* Tl₂CuNiCl₆ (I4/m): r2SCAN+U formation energy from the elements -0.98 eV atom⁻¹
* Na₃Cl₂Br (P-6m2): PBE calculated Eg^dir 3.899 eV
* ReO₂I₂ (I4/mmm): PBEsol with the coupling to phonons Sommerfeld coefficient 18.78 mJ/(mol K²)
* CsK2Ag3Sb2 (R-3m): r2SCAN average volume per atom 32.8 Å^3/atom
* CuBeS₂ (I-42d): r2SCAN (remark: the magnetic order is undecided) maximum local moment m_max 0.19 Bohr magnetons, saturation magnetic polarisation Js 0.08 T, magnitude of the spin polarisation P at the Fermi energy 5 %, energy of the lowest non-ferromagnetic order relative to the ferromagnetic state 3.2 meV per magnetic atom
* Na₂PbP₄O₁₂ (P4/nbm): HSE06 calculated Eg (direct) 6.56 eV, crystal density 3.78 g/cm³
* Pd₂AuInSn (P3m1): r2SCAN unit cell dimension a 4.454 angstrom, cell parameter along the c axis 5.621 angstrom, crystal density 11.06 g/cm³, ⟨dNN⟩ 2.695 angstrom
* NaBeH₃ (C2/m): HSE06 formation energy from the elements -0.21 eV atom⁻¹
* BaSb₂O₄ (Pbcn): r2SCAN+rVV10 crystal density 6.05 g/cm³
* hcp silver, P = 3 GPa: LDA near-Fermi-level density of states (DOS, window half-width ≈ 0.2 eV) 0.267 states/eV per atom, average band velocity magnitude at EF 13.69 10⁵ m/s, Drude ħω_p (rms average over x, y and z) 9.399 eV, unscreened plasma energy in the basal plane 9.396 eV, intraband plasma frequency ωp (E ∥ c) 9.407 eV, orientation-averaged ρλ product 7.878 10⁻¹⁶ Ω m²; vs measured: Ag (Fm-3m) at ambient pressure: plasma energy 9.1 eV (Drude model parameter), plasma energy 9.01 eV, plasma energy 9.2 eV (Drude plasma energy)
* CaBeAl2B (I4mm): r2SCAN calculated band gap 0.00 eV
* Hf₂ZrCN₂ (P-3m1): r2SCAN product of resistivity and electron mean free path in the ab plane 8.573 10⁻¹⁶ Ω m², ρλ along the c-axis 9.689 10⁻¹⁶ Ω m², Poisson's ratio (Voigt–Reuss–Hill average) 0.217, longitudinal acoustic velocity (polycrystalline average) 6.734 km/s, polycrystalline transverse sound velocity 4.046 km/s, θD from elastic constants 581.0 K
* TiO(OH)2 (Ima2): r2SCAN+rVV10 calculated Eg (direct) 3.09 eV
* YSeH (P-6m2): PBEsol calculated Eg^dir 1.766 eV
* ilmenite-type CuVO₃ (R-3): r2SCAN formation energy from the elements -1.92 eV atom⁻¹
* KPdRuF₇ (C2/c): r2SCAN largest altermagnetic band splitting 0.26 eV, average AM spin splitting 0.045 eV, energy of the lowest non-altermagnetic order relative to the lowest altermagnetic order 1.2 meV per magnetic atom
* SrLuCuSe₃ (Cmcm): r2SCAN crystal density 6.54 g/cm³, energy above the convex hull of competing phases -31 meV atom⁻¹, energy of cohesion 4.68 eV atom⁻¹
* CaPd2Si2 (I4/mmm): r2SCAN crystal density 5.90 g/cm³, energy above the convex hull of competing phases -47 meV atom⁻¹, energy of cohesion 4.74 eV atom⁻¹, electronic density of states at the Fermi level N(EF) 0.51 per eV per atom
* rock salt magnesium oxide, -2.4% equibiaxial strain in (001): HSE06@PBE calculated Eg^dir 6.741 eV; vs measured: unstrained MgO (magnesia, Fm-3m): band gap 7.8 eV
* Ca₃SiH₂ (Pnma): r2SCAN crystal density 2.06 g/cm³, energy above the convex hull of competing phases 22 meV atom⁻¹, energy of cohesion 3.18 eV atom⁻¹
* Mg₆CdIn (P-6m2): LDA (remark: doubtful: it includes the strain energy of another functional's geometry) energy of mixing ΔE_mix (reference states: Mg₃Cd and Mg₃In, both in space group P63/mmc) 4.417 meV atom⁻¹
* Ca2ScAsO6 (I4/m): r2SCAN formation energy from the elements -2.86 eV atom⁻¹
* alpha-quartz SiO2 (P3121), -0.5% biaxial strain in the (0001) plane: Tersoff (force field) E_strain 0.231 meV atom⁻¹, average in-plane stress (σxx + σyy)/2 (tensile > 0) -0.548 GPa
* NiRhAl₂ (P4/mmm): revPBE min. optical phonon freq. at Γ (imag. as negative) 156.3 cm⁻¹
* Dy3Pt4Ga4 (Immm): r2SCAN crystal density 12.54 g/cm³, energy above the convex hull of competing phases 88 meV atom⁻¹, electronic density of states at the Fermi level N(EF) 0.51 per eV per atom
* La3Mn5SnO14 (P321): PBE+U unit cell dimension a 8.293 angstrom, cell parameter along the c axis 5.435 angstrom
* Na2Pb2O3 (I213): r2SCAN average volume per atom 17.3 Å^3/atom
* aluminium vanadate (Pc), non-spin-polarized: r2SCAN+rVV10 crystal density 4.12 g/cm³, energy of cohesion 6.17 eV atom⁻¹
* Cs₂Li₃In₃O₇ (P31m): r2SCAN formation energy from the elements -1.74 eV atom⁻¹
* CdPbF₄ (P4/mmm): PBE harmonic mean of the directional hole effective masses 2.382 m₀
* MnMoO₄·H₂O (P-1): r2SCAN+U+rVV10 crystal density 3.85 g/cm³, energy above the convex hull of competing phases 26 meV atom⁻¹
* hexagonal nickel(II) sulfide: PBEsol average volume per atom 12.7 Å^3/atom; vs measured: volume 13.60 Å³/atom (diffraction)